First-principles data

In the lab, Be3N2 (Ia-3) shows a volume of 6.75 Å³/atom (diffraction). r2SCAN meta-GGA predicts that beta-Be₃N₂ has a volume per atom of 6.8 Å3/atom.
DFT (PBEsol) predicts that Mg₆ZnO₇ in I4/mmm (biaxial ε∥ = +2.4%, (110) plane) has a lowest optical-branch frequency at the BZ center (negative for an imaginary mode) of 100.1 cm^-1, a direction-averaged lattice contribution to the thermal conductivity at 300 K of 14.50 W/mK, a lattice thermal conductivity perpendicular to the c axis at 300 K of 17.41 W/mK and an average κL at 300 K (isotopically pure) of 15.01 W/mK.
r2SCAN+rVV10 gives LiBaSb in P6₃/mmc an electron density-of-states effective mass of 1.1 m0, an effective density of states for electrons at T = 300 K of 3e+19 cm⁻³, a spacing of the two lowest CBs of 0.37 eV, a hole effective mass of 0.43 m0, a density-of-states mass md* for holes of 0.60 m0 and an effective density of states in the valence band at 300 K of 1.2e+19 cm⁻³.
r2SCAN + spin-orbit coupling predicts that holes in rock-salt LuBi in Fm-3m (remark: The undoped crystal's own electrons and holes change the coefficient by 10 μV/K or more up to 10²¹ per cm³ at 300 K, up to 10²¹ at 600 K and up to 10²¹ at 900 K, and the second set's often at heavier doping and lower temperature too. Those values, of which some even have their sign reversed, hang on the overlap, and on giving electrons and holes the same relaxation time. r2SCAN can close a real gap. HSE06 gives these bands no gap) has a S (300 K, doping 1e+18 cm⁻³) of -6 uV/K, a S (300 K, doping 1e+19 cm⁻³) of -6 uV/K, a S (300 K, doping 1e+20 cm⁻³) of -6 uV/K and a S (300 K, doping 1e+21 cm⁻³) of -2 uV/K.
r2SCAN+rVV10 predicts that Sr3ZnGa in Cmcm has an interband ε2 at 3 eV of 4.2 and an interband ε2 at 5 eV of 4.0.
DFT (PBEsol) gives Ga3BP4 in Pmm2 a B0 of 98 GPa.
DFT (PBEsol) predicts that Nb4Pd8TlInGa2 in Fmmm has a formation energy per atom of -0.36 eV atom⁻¹.
r2SCAN+rVV10 shifted to the HSE06 gap gives Cs₂S₂ in P4₁2₁2 a refractive index in the long-wavelength limit of 1.81, a clamped-ion dielectric permittivity ε(∞) of 3.26, a RI at 589 nm of 1.86, a static electronic birefringence of 0.013, a birefringence value (Δn) at λ = 589 nm of 0.016 and a νd of 18.
r2SCAN, with faces that a learned potential relaxed and DFT didn't gives Bi7O5F11 in C2 a formation energy of a 5 nm nanoparticle from MLIP-relaxed slabs (no DFT relaxation) of -2.133 eV atom⁻¹.
r2SCAN + spin-orbit coupling gives electrons in Sc2S3 in C2/m a S (900 K, doping 1e+18 cm⁻³) of -665 uV/K, a S (900 K, doping 1e+19 cm⁻³) of -470 uV/K, a S (900 K, doping 1e+20 cm⁻³) of -275 uV/K and a S (900 K, doping 1e+21 cm⁻³) of -103 uV/K.
r2SCAN+D3(BJ) gives HfN2O6F2 in P-3m1 a lowest optical-branch frequency at the BZ center (negative for an imaginary mode) of -114.6 cm^-1.
mTASK predicts that Sr2AlNbO6 in Fm-3m (+1.6% uniaxial strain along [110], other dimensions held) has a theoretical band gap of 4.04 eV.
r2SCAN meta-GGA gives VPt₂Se₄Te₂ in C2/m a density of electronic states g(E) within roughly 0.4 eV on either side of the Fermi level of 0.380 states/eV per atom, a spin polarization near EF of 35.57 % and a maximum site-projected spin moment of 1.777 μ_B.
r2SCAN meta-GGA predicts that CoRh₄Ga₅ in P4/mmm has a DOS(EF) of 0.27 per eV per atom.
r2SCAN+U gives TaWO₅ in C2/c a conduction-band effective mass along the bc-plane normal of 0.32 m0, a me*[010] of 0.88 m0 and a me* along c of 2.0 m0.
r2SCAN meta-GGA gives glassy Zr₈₀N₂₀ (remark: a learned potential made the glass) a vibrational specific heat (harmonic, T = 100 K) of 0.186 J g⁻¹ K⁻¹, a vibrational specific heat (harmonic, T = 150 K) of 0.237 J g⁻¹ K⁻¹, a vibrational specific heat (harmonic, T = 200 K) of 0.267 J g⁻¹ K⁻¹, a vibrational specific heat (harmonic, T = 250 K) of 0.284 J g⁻¹ K⁻¹, a vibrational specific heat (harmonic, T = 300 K) of 0.296 J g⁻¹ K⁻¹ and a vibrational specific heat (harmonic, T = 400 K) of 0.309 J g⁻¹ K⁻¹.
r2SCAN meta-GGA predicts that the Ga–In exchange defect in ordered In₀.₁₂₅Ga₀.₈₇₅As in F4̄3m (charge: 0) has a swap energy ΔE_swap for two nearby atoms of -0.23 eV.
MACE-MPA-0 (machine-learned potential) gives Ti₃RhMn₂ in P4/mmm a volume per atom of 13.7 Å3/atom.
r2SCAN meta-GGA predicts that the S 2p core level of ottemannite Sn₂S₃ (reference: 2H-TaS2, in space group 194) has a binding energy EB (E_VBM = 0) of 161.11 eV, a shift in binding energy of 0.30 eV, an initial-state shift of 0.14 eV and a BE shift due to core-hole screening of 0.16 eV.
DFT (PBEsol) predicts that MgLu₂O₄ in Imma has a lowest optical-branch frequency at the BZ center (negative for an imaginary mode) of 84.77 cm^-1, an orientationally averaged electronic relative permittivity εr,∞ of 3.966, a direction-averaged lattice contribution to the thermal conductivity at 300 K of 8.792 W/mK, an average κL at 300 K (isotopically pure) of 8.805 W/mK and a static refractive index n(0) averaged over directions of 1.992.
HSE06 hybrid DFT predicts that Y₃RhSe₂ in Immm has a theoretical band gap of 0.00 eV.
r2SCAN meta-GGA predicts that Ta₄GaC₃(101̄1) surface in P6₃/mmc (top layer Ga (out of TaGa), then Ta, Ta, C, TaC, Ga (out of TaGa), C, Ta (out of TaGa), Ta, Ta (out of TaC), Ta, C, C, C and TaC) has an electron work function of 3.80 eV.
r2SCAN with HSE06 band edges gives ErPt2 on Ge(001) (remark: this method failed its lab check; 4f levels left out) an electron barrier height of 0.46 eV and a hole barrier height of 0.19 eV.
r2SCAN meta-GGA predicts that La4Pt2In in Pbam has a site-resolved magnetic moment (In) of 0.04 μ_B.
r2SCAN meta-GGA predicts that ScHfAl in P6₃/mmc has a DOS(EF) of 0.88 per eV per atom.
HSE06 hybrid DFT predicts that Zr₂NbBi(110) surface in P4/mmm (d_slab = 7.8 Å) (remark: doubtful: it includes the strain energy of another functional's geometry) has an E_surf of 1.42 J m⁻².
HSE06 hybrid DFT predicts that Rb₄NpO₅ in I4 has a theoretical band gap of 3.81 eV.
r2SCAN meta-GGA predicts that FeRhCu₂ in I4̄m2 has a Bader partial charge averaged over Fe sites of 0.61 e, a Bader partial charge averaged over Rh sites of -0.59 e and a Bader partial charge averaged over Cu sites of -0.01 e.
r2SCAN+rVV10 predicts that ordered In₀.₅Ga₀.₅Bi(110) surface in I4̄2d (top layer Bi, then InGa) has a scalar surface stress ½ Tr f (positive if tensile) of 0.6 N/m.
HSE06 hybrid DFT predicts that an Al-for-Si substitution (Al_Si) in zircon-type HfSiO₄ has a total magnetisation (charge state +1) of 2 μ_B, a total magnetisation (charge state 0) of 1 μ_B and a total magnetisation (charge state -1) of 0 μ_B.
r2SCAN+rVV10 gives amorphous Si37Ge10Te53 (remark: a learned potential made the glass) a dielectric constant (electronic part) of 9.69 and an εs of 12.4.
DFT-LDA gives Ga₄NP₂Bi in Pmm2 a density of electronic states g(E) within roughly 0.2 eV on either side of the Fermi level of 0.230 states/eV per atom.